In the lab, Ge3 N4 (Fd-3m) shows a bulk modulus of 295 GPa (powder, high-pressure equation of state). Calculations on Ge3 N4 (space group P$\bar{4}$3m, #215) with r²SCAN, Reuss's bound at 300 K yield a Reuss bulk modulus at 300 K by r2SCAN of 169.7 GPa. With r²SCAN, Reuss's bound at 300 K, we obtain for Li2 Mg1 Si1 (space group P$\bar{4}$3m, #215) a Reuss bulk modulus at 300 K by r2SCAN of 42.6 GPa. Calculations on elpasolite-type K2LiFeF6 (space group Fm-3m) with r²SCAN, Reuss's bound at 300 K yield a Reuss bulk modulus at 300 K by r2SCAN of 46.4 GPa.